Calculated properties

1. Ti2O3(OH)2·2H2O in C2/m, No. 12: DFT-r2SCAN calculated minimum vertical gap between the valence and conduction bands 3.62 eV
2. Nd3Te4 in I4/mmm, No. 139: DFT-r2SCAN (remark: 4f levels left out) calculated E_gap 0.00 eV
3. zinc-blende GaP in F-43m: PBEsol on HSE06 bands + SOC directionally averaged electron mobility at room temperature 278.5 cm²/(V s), mean electron mobility in the plane of strain at room temperature 278.5 cm²/(V s), electron drift mobility at room temperature, perpendicular to the strain plane 278.5 cm²/(V s), μp at room temperature (isotropic average) 235.4 cm²/(V s), hole mobility at room temperature averaged over directions in the strained plane 235.4 cm²/(V s), hole mobility μ⊥ at room temperature (perpendicular to the strain plane) 235.4 cm²/(V s) [experiment: electron mobility = 160 cm²/(V s) (low-field), hole mobility = 150 cm²/(V s) (300 K, handbook's upper value for pure samples)]
4. 3C-SiC in F-43m: PBE+D3(BJ) (remark: doubtful: it includes the strain energy of another functional's geometry) E_f -0.37 eV/atom [experiment: formation enthalpy = -65.3 kJ/mol (β, cubic, 298 K)]
5. CrCmO3 in R-3c: r2SCAN+U highest magnetic moment on any atom 6.38 μB, Js 0.00 T, energy of the lowest non-ferromagnetic order relative to the ferromagnetic state -49 meV per magnetic atom
6. InNaSe2 in R-3m, No. 166, (0001) biaxial strain, ε = -2.4%: DFT-PBEsol cell length a 3.874 Å, c 21.22 Å, calculated density 5.342 g cm⁻³, avg. NN distance rNN 2.795 Å, shortest Na nearest-neighbour distance 2.977 Å, distance from Na to its farthest first-shell neighbor 2.977 Å [experiment: unstrained InNaSe2 (R-3m): a = 3.972, c = 20.89 Å (diffraction)]
7. AuSb8Te in R-3m, No. 166: r2SCAN, from the optical spectrum plasma frequency ωp of the free electrons 7.32 eV
8. Cl6Cs2MgV in P-3m1, No. 164: r2SCAN+U highest magnetic moment on any atom 2.49 μB, Js 0.00 T, energy of the lowest non-ferromagnetic order relative to the ferromagnetic state -1 meV per magnetic atom
9. Ga5NiY3 in P-62m, No. 189: DFT-r2SCAN E_f -0.74 eV/atom
10. RhGe in Pnma: DFT-r2SCAN rigidity modulus 64 GPa, modulus of elasticity in tension 170 GPa
11. NaCl-type scandium antimonide, pressure: 6 GPa: MACE-MPA-0 (machine-learned potential) V/N 23.6 Å³/atom [experiment: ScSb (Fm-3m) at ambient pressure: volume = 25.05 Å³/atom (diffraction)]
12. Os2SiTa2 in P-3m1, No. 164: DFT-r2SCAN net magnetization 0.00 μB per atom
13. AlCu2Ru in F-43m, No. 216: DFT-PBEsol (remark: without LO-TO splitting) maximum zone-center phonon frequency (no LO-TO splitting) 315 1/cm
14. C54 titanium disilicide: DFT-r2SCAN E_f -0.52 eV/atom [experiment: formation enthalpy = -42.9 kcal/mol (298 K)]
15. Sr3Cu2O7 in I4/mmm: DFT-r2SCAN calculated density 5.68 g cm⁻³, cohesion energy 4.57 eV/atom, N(EF) 0.37 per eV per atom
16. yttrium(III) selenide in Pnma, No. 62, (001) biaxial strain, ε = -1%: rev-vdW-DF2 cell length a 10.99 Å, cell length b 3.965 Å, c 11.01 Å, calculated density 5.741 g cm⁻³, avg. NN distance rNN 2.876 Å, shortest Y nearest-neighbour distance 2.858 Å [experiment: unstrained Y2Se3 (Fddd): density = 5.13 g/cm³]
17. löllingite (iron diarsenide), uniaxial [100] strain of +1.5%: PET-MAD-S 1.6 (machine-learned potential) average lattice thermal conductivity at room temperature 34.37 W m-1 K-1, mean phonon thermal conductivity κph at room temperature, excluding phonon-isotope scattering 34.64 W m-1 K-1
18. lithium hexafluorosilicate in P312, No. 149: DFT-r2SCAN (remark: without LO-TO splitting) maximum zone-center phonon frequency (no LO-TO splitting) 721 1/cm
19. gallium tantalate in I41md, No. 109: HSEsol V/N 10.6 Å³/atom
20. magnesium sulfate in I-4, No. 82: DFT-HSE06 E_f -2.02 eV/atom [experiment: MgSO4 (Cmcm): formation enthalpy = -1284.9 kJ/mol (298 K)]
21. Fe2IrZn in P4/mmm, No. 123: DFT-r2SCAN spin polarization of the current (negative for minority spin) 0.0 %, smallest unscreened plasma frequency for any polarisation direction 1.32 eV, intraband plasma frequency maximised over crystal directions 1.33 eV, electron mean free path–resistivity product λρ_0 72.4 10⁻¹⁶ Ω m², ρ0λ along the optimal transport axis 68.8 10⁻¹⁶ Ω m², product of bulk resistivity and mean free path along the least favourable axis 80.7 10⁻¹⁶ Ω m²
22. F5MnNa2 in P4/mcc, No. 124: r2SCAN+U calculated density 2.63 g cm⁻³
23. AlCdInO4 in R3m, No. 160: DFT-PBEsol (remark: doubtful) low-frequency dielectric constant 10.5
24. LaLuS3 in Cmcm, No. 63: DFT-r2SCAN E_f -2.45 eV/atom